DFT results

r2SCAN predicts that Y$_{2}$Pd$_{3}$CuSn$_{4}$ (P$\bar{4}$m2) has an enthalpy of formation of -0.65 eV atom⁻¹.
r2SCAN+rVV10 gives C$_{4}$H$_{16}$In$_{2}$N$_{2}$Sb$_{2}$Se$_{7}$ (C2/c) an enthalpy of formation of -0.31 eV atom⁻¹.
HSE06 predicts that LaYGa$_{2}$ (P4/mmm) has an enthalpy of formation of -0.66 eV atom⁻¹.
r2SCAN+rVV10 predicts that BiScSnO$_{5}$ (Pbam) has an enthalpy of formation of -2.34 eV atom⁻¹.
r2SCAN predicts that Ca$_{3}$C$_{3}$Se (P$\bar{6}$m2) has an enthalpy of formation of -0.77 eV atom⁻¹.
r2SCAN+D3(BJ)-ATM predicts that Sr$_{2}$ScAgF$_{8}$ (I4/mmm) has an enthalpy of formation of -3.72 eV atom⁻¹.
r2SCAN+U gives CaLaFeO$_{4}$ (I4mm) an enthalpy of formation of -2.91 eV atom⁻¹.
WC gives CaAgSe$_{2}$ (P4/mmm) an enthalpy of formation of -1.00 eV atom⁻¹.
r2SCAN+SOC predicts that Sr$_{2}$IrCdIn (Cm) (remark: doubtful: it includes the strain energy of another functional's geometry) has an enthalpy of formation of -0.37 eV atom⁻¹.
r2SCAN gives Sc$_{4}$Bi$_{4}$TeSe$_{3}$ (I4mm) an enthalpy of formation of -0.95 eV atom⁻¹.
r2SCAN predicts that Mg$_{23}$Ga$_{6}$ (Fm$\bar{3}$m) has an enthalpy of formation of -0.04 eV atom⁻¹.
MACE-MPA-0 (machine-learned potential) gives Y6ScAlN8 (P2/m) an enthalpy of formation of -1.59 eV atom⁻¹.
Experimentally, MnTe (P63/mmc) has a formation enthalpy of -109 kJ/mol (at 298 K, from electromotive forces at 300–450 K). PBEsol predicts that MnTe (P63/mmc) (remark: not the ground state) has an enthalpy of formation of -0.01 eV atom⁻¹.
r2SCAN gives CsNi$_{3}$Ag$_{5}$ (P3) an enthalpy of formation of 0.09 eV atom⁻¹.
HSE06 gives CsRbCd2Sb2 (P4mm) (remark: doubtful: it includes the strain energy of another functional's geometry) an enthalpy of formation of -0.46 eV atom⁻¹.
r2SCAN gives YPd$_{5}$Ga$_{7}$ (Imm2) an enthalpy of formation of -0.61 eV atom⁻¹.
As measured, MgTiO3 (R-3) has a formation enthalpy of -1573.6 kJ/mol. SCAN gives LiNbO3-type MgTiO3 (R3c) (remark: doubtful: it includes the strain energy of another functional's geometry) an enthalpy of formation of -3.30 eV atom⁻¹.
r2SCAN gives SrPt$_{4}$Ge$_{2}$ (P4$_{2}$/mnm) an enthalpy of formation of -0.70 eV atom⁻¹.
r2SCAN predicts that BaSbAs$_{2}$ (C2/m) has an enthalpy of formation of -0.77 eV atom⁻¹.
PET-OMat-S (machine-learned potential) gives Ga$_{2}$Al$_{2}$N$_{3}$P (Cmm2) an enthalpy of formation of -0.64 eV atom⁻¹.
r2SCAN gives CaCu$_{2}$Sn$_{2}$ (I4/mmm) an enthalpy of formation of -0.30 eV atom⁻¹.
r2SCAN+U gives RbCr$_{5}$O$_{8}$ (C2/m) an enthalpy of formation of -2.29 eV atom⁻¹.
AM05 predicts that Ca$_{3}$YAl$_{8}$ (P3m1) (remark: doubtful: it includes the strain energy of another functional's geometry) has an enthalpy of formation of -0.34 eV atom⁻¹.
r2SCAN+rVV10 predicts that Na$_{3}$PmAc$_{2}$Te$_{6}$ (C2/m) has an enthalpy of formation of -1.62 eV atom⁻¹.
r2SCAN predicts that LaCu$_{3}$In$_{2}$ (Cmmm) has an enthalpy of formation of -0.31 eV atom⁻¹.
LDA gives MoRuCo (P6$_{3}$/mmc) an enthalpy of formation of -0.06 eV atom⁻¹.
r2SCAN gives NiCu$_{4}$S$_{5}$ (I$\bar{4}$) an enthalpy of formation of -0.32 eV atom⁻¹.
HSE06 gives TaNb$_{2}$Si$_{3}$Ge$_{3}$ (C2) an enthalpy of formation of -0.46 eV atom⁻¹.
r2SCAN predicts that MnGeO$_{4}$ (P2/c) has an enthalpy of formation of -1.88 eV atom⁻¹.
r2SCAN predicts that TlMnTiS$_{3}$ (Cmcm) has an enthalpy of formation of -1.12 eV atom⁻¹.
r2SCAN predicts that CuInSeS (I212121) has an enthalpy of formation of -0.60 eV atom⁻¹.
r2SCAN gives Mg$_{2}$NiAu$_{4}$ (I4/mmm) an enthalpy of formation of -0.34 eV atom⁻¹.